DFT results

In2GaP3 [P3m1], biaxially strained by -1% in the (0001) plane by PBEsol+D3 -> computed minimum direct energy gap 0.437 eV
CsZnGaAs2 [I-4m2] by HSE06 -> computed minimum direct band gap 0.15 eV
CsCoO2 [I-42d], transition: Néel by r2SCAN+U fit to orders, Monte Carlo -> Néel temperature TN from a fit to the energies of magnetic orderings 709 K; vs observed: CsCoO2 (Cmce): Néel temperature = 423.7 K (by muon-spin relaxation)
Tl3CrS4 [I-43m] by r2SCAN -> net magnetic moment μ 0.12 Bohr magnetons per atom
CaCuGe2O6 [C2/c] by r2SCAN -> atomic volume 11.9 Å^3/atom; vs observed: CaCuGe2O6 (P21/c): volume = 11.73 Å³/atom (200 K, diffraction)
Li3AgBr4 [Pm-3m] by PBEsol -> bulk modulus K 35 GPa
Li2HfBr6 [P-31m] by r2SCAN+rVV10 -> density ρ 4.86 g/cm³, cohesive energy 3.71 eV atom⁻¹
NaCa3NbN4 [P-1] by r2SCANh -> atomic volume 16.2 Å^3/atom